r2SCAN+D3(BJ) run on C4H3F2N (Pbca), under an applied pressure of 1 GPa (remark: doubtful) finished: unit-cell parameter c = 12.87 Å, min. F–1NN distance = 1.341 Å, distance from fluorine to the furthest atom in its first coordination sphere = 1.345 Å, volume change = -5.925 %; vs lab value: C4H3F2N (Pbca): a = 5.551, b = 11.017, c = 13.597 Å (120 K, diffraction, on the paper's own axes)
HSE06 run on Ga4HgAs4S (R3m), (10-10) biaxial strain, ε = -1.2% finished: unit-cell parameter c = 49.24 Å, crystal density = 5.855 g/cm^3, avg. NN distance rNN = 2.420 Å, min. Hg–1NN distance = 2.536 Å, distance from mercury to the furthest atom in its first coordination sphere = 2.591 Å, relative change in the (10-10) interplanar spacing = 0.782 %
HSE06 run on SnLi2MgS4 (P-42m) (remark: doubtful: two programs disagree under PBEsol) finished: unit-cell parameter c = 5.720 Å
r2SCAN run on Cu3RbSe2 (P-3m1) (remark: doubtful: two programs disagree under PBEsol) finished: unit-cell parameter c = 6.778 Å
r2SCAN run on stannite ZnCu2GeSe4, uniaxially strained by -1.2% along [100] finished: unit-cell parameter c = 11.24 Å, crystal density = 5.557 g/cm^3, avg. NN distance rNN = 2.403 Å, min. Se–1NN distance = 2.390 Å, distance from selenium to the furthest atom in its first coordination sphere = 2.473 Å, mean ε_trans = 0.450 %; vs lab value: unstrained ZnCu2GeSe4 (stannite, I-42m): a = 5.61, c = 11.047 Å (300 K); unstrained ZnCu2GeSe4 (tetragonal stannite, I-42m): density 5.54 g/cm³ (calculated from X-ray cell)
r2SCAN run on PtTa7 (I4/mmm), uniaxially strained by -0.5% along [100] finished: unit-cell parameter c = 13.18 Å, crystal density = 17.37 g/cm^3, avg. NN distance rNN = 2.805 Å, min. Pt–1NN distance = 2.827 Å, distance from platinum to the furthest atom in its first coordination sphere = 2.838 Å, mean ε_trans = 0.171 %
PBEsol run on BaBr2F8 (I-4), Cl substituting for F (site 2 of 4), 1 in 32 (remark: doubtful) finished: unit-cell parameter c = 7.948 Å
r2SCAN run on Mg2Be2Se3Te (R3m), uniaxially strained by +1% along [1-100] finished: unit-cell parameter c = 40.25 Å, crystal density = 3.846 g/cm^3, avg. NN distance rNN = 2.373 Å, min. Te–1NN distance = 2.674 Å, distance from tellurium to the furthest atom in its first coordination sphere = 2.745 Å, mean ε_trans = -0.262 %